Simulation summary

SrCu4Sn2 (I4/mcm), +1.2% isotropic strain within the (001) plane
functional: r2SCAN meta-GGA
lattice constant a: 8.281 Å
lattice constant c: 7.691 Å
density: 7.295 g/cm³
mean distance to the nearest neighbour: 2.634 Å
shortest distance from Sn to its first shell of neighbours: 2.637 Å
longest distance from Sn to its first shell of neighbours: 2.754 Å
experiment: unstrained SrCu4Sn2 (I4/mcm): a = 8.176, c = 7.799 Å (single crystal, diffraction)

Li2Er2B2SeO10(001) (P21/c)
functional: r2SCAN meta-GGA
surface energy: 1.04 J/m²

TiPd4Au2 (C2/m)
functional: r2SCAN meta-GGA
volume: 15.6 Å³ per atom

GaPO4 (I41/a), under 6 GPa
functional: HISS
calculated smallest direct gap: 7.780 eV
experiment: GaPO4 (P3121) at ambient pressure: band gap = 7.1 eV

Sc4CoNi (C2/c)
functional: r2SCAN meta-GGA
remark: elastically unstable
elastic constant (C11): 125 GPa
elastic constant (C12): 35.2 GPa
elastic constant (C13): 41.0 GPa
elastic constant (C22): 114 GPa
elastic constant (C23): 44.3 GPa
elastic constant (C33): 146 GPa

SnInBiSe (P3m1)
functional: r2SCAN+rVV10
volume: 33.2 Å³ per atom

HfTi5N6 (C2/m)
functional: r2SCAN meta-GGA
interband ε2 (3 eV): 1.7
interband ε2 (5 eV): 6.2

Ba2CN2Cl2 (C2/m)
functional: r2SCAN meta-GGA
formation energy: -1.85 eV per atom

YCu2As2 (P-3m1)
functional: r2SCAN meta-GGA
remark: metallic, and in good metals electrons carry most of the heat
bulk over shear modulus: 3.61
longitudinal sound speed: 4.49 km/s
transverse sound speed: 2.02 km/s
mean sound speed: 2.28 km/s
Debye temperature: 256 K
minimum lattice thermal conductivity: 0.68 W/(m K)

NpIBrF (R3m)
functional: r2SCAN+rVV10
effective density of valence states at 300 K: 2.2e+21 per cm³
distance to the next valence band of its spin: 0.00 eV
distance to the valence top of the other spin: 1.00 eV

Rh12Ti3Al (Fmm2)
functional: r2SCAN meta-GGA
volume: 14.0 Å³ per atom

Sr6YAl(BO3)6 (R-3)
functional: r2SCAN meta-GGA
formation energy: -3.15 eV per atom